r2SCAN gives CaMg6Ga2 (space group #123) an electrons per atom (filled shells, Ga 4s) of 1.5, a band centre from the Fermi level (filled shells, Ga 4s) of -6.25 eV, an electrons per atom (filled shells, Ga 4p) of 3.4 and a band centre from the Fermi level (filled shells, Ga 4p) of -2.04 eV.

r2SCAN gives Tl2PtU3O12 (space group #166) a distance to the next valence band of 0.26 eV.

PBEsol predicts that Sn2MnO4 (space group #135) (remark: not the ground state) has a volume of 14.2 Å³/atom.

PBEsol gives MgY3C (space group #221) (uniaxial strain ∥ [110]: +2%) (remark: without LO-TO splitting) a highest zone-center phonon of 295 cm-1.

the Bethe-Salpeter equation for an X-ray absorption spectrum (on r2SCAN's bands) gives BaBPO5 (space group P3221) a cross-section at the first peak of the O K edge by the Bethe-Salpeter equation of 2.30 Mb.

r2SCAN predicts that alpha-ReO2 has a field gradient Vzz (Re) of 7.28 ×10²¹ V/m², a field gradient's asymmetry (Re) of 0.17, a quadrupole coupling size (Re) of 342 MHz and a highest NQR line (Re) of 102 MHz.

r2SCAN+rVV10 gives C10H10N2O4 (space group #14) a field gradient Vzz (N) of -8.64 ×10²¹ V/m², a field gradient's asymmetry (N) of 0.29, a quadrupole coupling size (N) of 4.27 MHz and a highest NQR line (N) of 3.51 MHz.

r2SCAN predicts that AcRh (space group #62) has a magnetic moment of 0.00 μB/atom.

r2SCAN with HSE06 band edges predicts that the H_i defect in NaLaGa4S8 (space group #70) has a transition level above valence band (+1/-1) of 2.11 eV and a transition level below conduction band (+1/-1) of 1.11 eV.

r2SCAN gives Mg2Pt4Al3 (space group Cmce) an interband ε2 (3 eV) of 10 and an interband ε2 (5 eV) of 5.8.

r2SCAN+rVV10 predicts that AsPO4 (space group #62) (remark: without LO-TO splitting) has a highest zone-center phonon of 1261 cm-1.

r2SCAN+rVV10 with HSE06 band edges predicts that the O_As defect in luzonite-type InGa3As4 (in the growth regime where the defect forms most readily) has a formation energy with Fermi level in mid gap of 1.97 eV.

r2SCAN predicts that the Zr5Ni4Al (201) surface (space group #83) (terminated by 2 Ni over Zr) has a surface energy of 1.84 J/m2.

r2SCAN predicts that Mg3As2 (space group #206) has a bulk modulus of 54 GPa.

OFR2 gives SrSi (space group #62) a formation energy of -0.53 eV/atom. In experiments on SrSi (Cmcm), the formation enthalpy is -103.4 kJ/mol (powder, 298 K, Knudsen effusion mass spectrometry and weight loss).

r2SCAN predicts that CaPt2Si3 (space group C2/m) has a nearest neighbours (Pt–Si) of 2.39 Å, a nearest neighbours (Si–Si) of 2.44 Å, a nearest neighbours (Ca–Si) of 3.03 Å and a nearest neighbours (Ca–Pt) of 3.09 Å.

r2SCAN+rVV10 predicts that YBrF2 (space group #166) has a formation energy of -3.74 eV/atom.

r2SCAN with spin–orbit coupling gives Nb2CoRh (space group #123) an orbital moments (spins along c, Co) of 0.062 μB and an orbital moments (spins along a, Co) of 0.059 μB.

r2SCAN+rVV10 predicts that PtVSbS6 (space group #2) has a largest atomic moment of 1.55 μB and a lead of parallel spins over the best other order of -55 meV per magnetic atom.

r2SCAN gives the LiYbAs (101) surface (space group #62) (terminated by Li over As) a tensile surface stress averaged over directions of 1.2 N/m.

r2SCAN+U predicts that Li4MnTiO6 (space group #5) has an effective density of valence states at 300 K of 1.4e+20 per cm³, a distance to the next valence band of its spin of 0.16 eV and a distance to the valence top of the other spin of 0.15 eV.

r2SCAN gives Fe2Co3Ge (space group #164) a largest atomic moment of 3.16 μB, a magnetisation of 1.83 T, a size of the spin polarisation at Fermi level of 40 % and a lead of parallel spins over the best other order of 106 meV per magnetic atom.

HSE06 predicts that Li on Sr's site in SrNH (space group Pnma) has a transition level above valence band (+1/-1) of 0.43 eV and a transition level below conduction band (+1/-1) of 2.74 eV.

r2SCAN gives MnIrAl2 (space group I4/mmm) a permittivity at 633 nm (ε1) of 7.7 and a permittivity at 633 nm (ε2) of 20.

HSE06 predicts that D022 VNi3 (uniaxial strain ∥ [001]: +1.6%) (remark: without LO-TO splitting) has a highest zone-center phonon of 289 cm-1.

r2SCAN predicts that T′-phase Eu2CuO4 has a hole mass (in the ab plane) of 2.1 m_e and a hole mass (along c) of 8.4 m_e.

r2SCAN+rVV10 predicts that TlSrSeI (space group #160) has an energy above hull of 66 meV/atom, a cohesive energy of 3.60 eV/atom, a density of 5.67 g/cm³ and a formation energy with spin-orbit coupling of -1.449 eV/atom.

HSE06 predicts that TiSn2O6 (space group Pbcn) has a formation energy of -2.16 eV/atom.

HSE06 gives the neutral Pd_Ni defect in PdNiIn2 (space group #225) (supercell size: 32 atoms) a density of states within about 0.4 eV of the Fermi level of 0.305 states/eV per atom.

r2SCAN gives Ca2MgPuO6 (space group #14) a formation energy of -3.04 eV/atom.

r2SCAN with HSE06 band edges predicts that the Al_Sn defect in LN-type ZnSnO3 (in the growth regime where the defect forms most readily) has a formation energy with Fermi level at valence band top (charge +1) of 2.29 eV, a formation energy with Fermi level at valence band top (charge 0) of 2.35 eV and a formation energy with Fermi level at valence band top (charge -1) of 3.32 eV.

r2SCAN predicts that the (105) surface of Sr2Zn3As2O2 (space group I4/mmm) (remark: may be polar) has a surface energy of 0.88 J/m2.